First-principles data

According to DFT-r2SCAN, Ta2Ir6C (tantalum iridium carbide) [#225] has an enthalpy of formation of -0.29 eV atom⁻¹.
According to r2SCAN+rVV10, Ba3Pd4Sb4 (barium palladium antimonide) [#47] has a number of electrons in occupied 5p states per Ba atom of 6.0, an occupied Ba 5p band centre relative to EF of -13.42 eV, a number of electrons in occupied 4d states per Pd atom of 9.5, an occupied Pd 4d band centre relative to EF of -2.72 eV, a number of electrons in occupied 5s states per Sb atom of 1.7 and an occupied Sb 5s band centre relative to EF of -9.44 eV.
At the r2SCAN+SOC level, electron carriers in Y2MgTe4 (yttrium magnesium telluride) [#12] (remark: The undoped crystal's own electrons and holes change the coefficient by 10 μV/K or more up to 10¹⁸ per cm³ at 900 K, and the second set's often at heavier doping and lower temperature too. Those values hang on the gap, and on giving electrons and holes the same relaxation time. r2SCAN usually makes a gap too narrow. HSE06 gives these bands a gap of 1.25 eV) shows an absolute Seebeck coefficient S(T = 300 K) at doping level N = 1e+18 cm⁻³ of -572 uV/K, an absolute Seebeck coefficient S(T = 300 K) at doping level N = 1e+19 cm⁻³ of -378 uV/K, an absolute Seebeck coefficient S(T = 300 K) at doping level N = 1e+20 cm⁻³ of -203 uV/K and an absolute Seebeck coefficient S(T = 300 K) at doping level N = 1e+21 cm⁻³ of -61 uV/K.
At the r2SCAN+U level, cupric selenite [#14] shows a total magnetic moment per atom of 0.00 μ_B/atom. Measurements on CuSeO3 (Pnma) find a saturation moment per atom of 0.16 μB (powder, SQUID magnetometry in 1 T).